Simulation summary

crystal	space group	system	measured	theory	volume [Å³/atom]
MgIn6Cl8	R-3	-	-	r2SCAN+rVV10	28.5
Hf3O	R-3c	-	-	r²SCAN	17.1
YNi	P21/m	-	YNi (Pnma): volume = 20.34 Å³/atom (diffraction)	MACE-MPA-0 (machine-learned potential)	20.3
Ru5Pt2Si2Ge2	No. 156	at 15 gigapascals	-	r²SCAN	14.0
B2 GdCu	-	-	volume = 21.47 Å³/atom (diffraction)	GGA-PBEsol	20.4
KHgTe	No. 12	-	-	GGA-PBEsol	34.8
W3Sn	No. 223	-	-	PET-OMat-S (machine-learned potential)	17.1
Sr5Rh2Zn5	No. 12	-	-	r²SCAN	27.1
Y5Zr3N8	R-3m	-	-	GGA-PBEsol	13.2
RbCaFe2I8	No. 1	-	-	r2SCAN+U+rVV10	41.0
CaCuHg2F8	No. 2	-	-	r2SCAN+U	13.6
FeSe4O10	No. 30	-	-	r2SCAN+U	14.1